Computed values

Q: What does at 0 K, the Pockels tensor give for ThZr(CN2)N2 (No. 164)?
A: The largest clamped Pockels coefficient r is 0.00 pm/V, the largest clamped n³r over the permittivity along the field is 0.00 pm/V and the clamped n³r in the best direction is 0.0 pm/V.

Q: What does PET-OMat-S+D3(BJ) (machine-learned potential) give for a two-dimensional structure of platinum(IV) sulfide (No. 164) (3 layers)?
A: The cleavage energy is 0.64 J/m².

Q: What does r²SCAN give for Sn3N2P2 (No. 11)?
A: The calculated band gap is 0.28 eV.

Task: estimate the r2SCAN+rVV10 result for magnesium hydride (No. 205).
Answer: net magnetic moment 0.00 μB per atom

Q: What does r2SCAN+rVV10 give for Cs3AgI4 (P-421c)?
A: The density is 4.68 g/cm³, the energy above competing phases is 41 meV/atom and the cohesive energy is 2.80 eV/atom.

Q: What does r²SCAN give for NiCuAl2 (No. 123)?
A: The resistivity at 300 K is 5.6 μΩ cm.

Q: What does r2SCAN+rVV10 give for RbSbO2 (C2/c)?
A: The formation energy is -1.68 eV per atom.

Task: estimate the r2SCAN+rVV10 result for Fr2PoI4Br2 (No. 139).
Answer: density 5.62 g/cm³ and energy above competing phases 8 meV/atom

Task: estimate the r2SCAN+rVV10 result for Mg(BF4)F (No. 15).
Answer: calculated band gap 8.46 eV

Task: estimate the r2SCANh result for Ba3PbHf2O9 (No. 164).
Answer: volume 14.8 Å³ per atom

Q: What does rVV10 give for molybdic oxide-II?
A: The density is 4.626 g/cm³, the mean distance to the nearest neighbour is 1.777 Å, the lattice constant a is 3.945 Å, the lattice constant b is 3.715 Å, the lattice constant c is 7.247 Å and the β of the conventional cell is 103.3 °.
In the lab, it shows a = 3.954, b = 3.687, c = 7.095 Å (on the paper's own axes). In the lab, MoO3 (orthorhombic, Pnma) shows a density of 4.692 g/cm³.

Q: What does r²SCAN give for FeNiGa2 (Fm-3m)?
A: The density is 8.66 g/cm³, the cohesive energy is 3.93 eV/atom and the states at Fermi level is 0.511 per eV per atom.

Q: What does r²SCAN give for Ta7AsSe2 (No. 11)?
A: The formation energy is -0.41 eV per atom.

Task: estimate the HSE result for CsCd3AuTe4 (No. 21).
Answer: calculated least direct gap 2.29 eV

Task: estimate the r²SCAN result for Ni2AlSi3 (No. 115).
Answer: formation energy -0.48 eV per atom

Task: estimate the GGA-PBEsol result for delta′-niobium mononitride (+1% biaxial strain in the (0001) plane).
Answer: strain normal to the (0001) plane -0.525 %

Task: estimate the GGA-PBE result for VAu2 (No. 191).
Answer: density 14.86 g/cm³, energy above competing phases 152 meV/atom and cohesive energy 3.72 eV/atom

Task: estimate the GGA-PBEsol result for potassium metagallate (No. 19).
Answer: density 3.91 g/cm³
Measurements on KGaO2 (Pbca) find a density of 3.78 g/cm³.

Q: What does GGA-PBEsol give for lithium zirconium nitride (No. 164) (+2% uniaxial strain along [11-20], other dimensions held)?
A: The energy relative to the unstrained cell is 4.315 meV/atom and the uniaxial stress, positive in tension is 6.915 GPa.

Task: estimate the SevenNet-l3i5 (machine-learned potential) result for a gamma′-NbCo3(111) slab (10.3 Å film).
Answer: surface energy 1.75 J/m²

Q: What does PET-OMAD-S (machine-learned potential) give for L10 CuPd?
A: The shear modulus (Hill average) is 47.66 GPa, the Young's modulus (Hill average) is 130.6 GPa, the highest zone-centre vibration of the computed cell is 239.3 cm⁻¹ and the Poisson's ratio (Hill average) is 0.370.

Q: What does r2SCAN+D4 give for ScSF (Pmmn)?
A: The volume is 18.7 Å³ per atom.

Q: What does r2SCAN+rVV10 give for CaSiBr (No. 164)?
A: The plasmonic quality −ε1/ε2 at 633 nm is 0.00 and the reflectance at 633 nm is 26 %.

Task: estimate the r2SCAN+rVV10 result for Nb2PN (P-6m2).
Answer: formation energy -1.08 eV per atom